DFT results

According to r2SCAN+rVV10, BaS3 (space group Aea2) (remark: without LO-TO splitting) has an ω_max(Γ) of 477 cm-1. According to r2SCAN+rVV10, A7 P (remark: without LO-TO splitting) has an ω_max(Γ) of 400 cm-1. As measured, P (orthorhombic A17 black phosphorus, Cmce) has a highest zone-centre phonon of 467 cm⁻¹ (Raman). At the rVV10 level, MgBiSbF12 (space group P1) (remark: without LO-TO splitting) shows an ω_max(Γ) of 637 cm-1. According to PBEsol, Ba5P2OSe (space group P4/mmm, No. 123) (remark: without LO-TO splitting) has an ω_max(Γ) of 297 cm-1. According to r2SCAN, the silver copper fluoride AgCuF6 (space group R-3, No. 148) (remark: without LO-TO splitting) has an ω_max(Γ) of 514 cm-1. According to PET-OMAD-S (machine-learned potential), Li2Ag2SeTe (space group P-6m2) (remark: without LO-TO splitting) has an ω_max(Γ) of 299 cm-1. At the rVV10 level, C7H6BrN3O4S2 (space group P1, No. 1) (remark: doubtful: the cell isn't fully relaxed; without LO-TO splitting) shows an ω_max(Γ) of 3363 cm-1. According to r2SCAN, Sr2TaO3N (space group Immm, No. 71) (remark: has imaginary modes; without LO-TO splitting) has an ω_max(Γ) of 628 cm-1. At the PBEsol level, GaBAs2 (space group R3m, No. 160) (remark: without LO-TO splitting) shows an ω_max(Γ) of 640 cm-1. According to r2SCAN+rVV10, C2H6SeSCl2 (space group P21, No. 4) (remark: without LO-TO splitting) has an ω_max(Γ) of 3165 cm-1. According to r2SCAN+D3(BJ), the magnesium aluminum selenide MgAl2Se4 (space group R-3m, No. 166) (remark: without LO-TO splitting) has an ω_max(Γ) of 483 cm-1. At the r2SCAN level, Y6NbS12 (space group R-3) (remark: without LO-TO splitting) shows an ω_max(Γ) of 396 cm-1.